DFT results

* Ba2V2Te2O11 (space group P21/m), on the r2SCAN structure: TASK calculated electronic band gap 3.93 eV
* La₄Ti₂O₄Se₅ (space group Cmc2₁, No. 36): r²SCAN calculated electronic band gap 0.95 eV
* rocksalt caesium fluoride (space group Fm3̄m, No. 225), geometry optimized with r2SCAN: evGW0 calculated electronic band gap 9.55 eV; vs experiment: band gap = 9.8 eV (rock salt, mostly low-temperature values)
* Co₂ZnGe (space group P4/mmm, No. 123), (110) face, thickness t = 10.0 Å: HISS calculated electronic band gap 0.00 eV
* NbMoHfTiO8 (space group P2): HSE06 calculated electronic band gap 1.20 eV
* C₅RuSe₅ (space group C2/c, No. 15), at p = 2 GPa: PBEsol calculated electronic band gap 0.91 eV
* VMoSi2 (space group Pmm2), on the lattice of TiMoSi2: r²SCAN calculated electronic band gap 0.00 eV
* MgHfO₃ (magnesium hafnate) (space group R3̄, No. 148), (101̄1) face, thickness t = 17.5 Å: r²SCAN calculated electronic band gap 4.34 eV
* Tl2MgCdBr6 (space group R-3): HSE06 calculated electronic band gap 3.25 eV
* Ba2Ag12Sb7 (space group P-3): r²SCAN calculated electronic band gap 0.00 eV
* Lu₂Hf₃S₉ (space group C2/m, No. 12): HSE06 calculated electronic band gap 2.31 eV
* HfAuIn (space group F4̄3m, No. 216), +1% (001) biaxial strain: PBEsol calculated electronic band gap 0.26 eV
* K2SeI2Br4 (space group I4/m): HSE06 calculated electronic band gap 2.18 eV
* Sr₂AgO₂Br (space group R3̄m, No. 166): HSE06 calculated electronic band gap 4.20 eV
* 3R-WS2 (space group R3m), +1.2% shear strain between [11-20] and [1-100]: GFN1-xTB (tight binding) calculated electronic band gap 1.83 eV; vs experiment: unstrained WS2 (3R, R3m): optical gap = 2.07 eV
* LaMo₂Ge₂C (space group P4/mmm, No. 123): HSE06 calculated electronic band gap 0.00 eV
* SrPdIn₃Ga (space group Cm, No. 8), -1.5% strain along the [010] axis, no transverse cell relaxation: r²SCAN calculated electronic band gap 0.00 eV
* Pb₂ZnWO₆ (lead zinc tungstate) (space group I4/m, No. 87): HSE06 calculated electronic band gap 3.40 eV
* FePt2Cd (space group P4/mmm): HSE06 calculated electronic band gap 0.00 eV
* V₃O₄ (space group P2/c, No. 13): r2SCAN+U calculated electronic band gap 0.68 eV
* HgO (space group P3221): HSE06+D3 (remark: doubtful: two programs disagree under rev-vdW-DF2) calculated electronic band gap 2.68 eV; vs experiment: HgO (Pnma): band gap = 2.2 eV (at an unstated temperature)
* Na₂TmSbS₄ (space group P2/m, No. 10): HSE06 (remark: 4f levels left out) calculated electronic band gap 2.12 eV
* Zn2SnGeN4 (space group Pmn21): HSE06 calculated electronic band gap 1.94 eV
* CaHf₂Zr₃N₆ (space group C2/m, No. 12): HSE06 calculated electronic band gap 0.00 eV